In the gas phase, ytterbium has a first ionization potential of 6.25 eV as a free atom.

What is the first ionization potential of neptunium? It is 6.27 eV.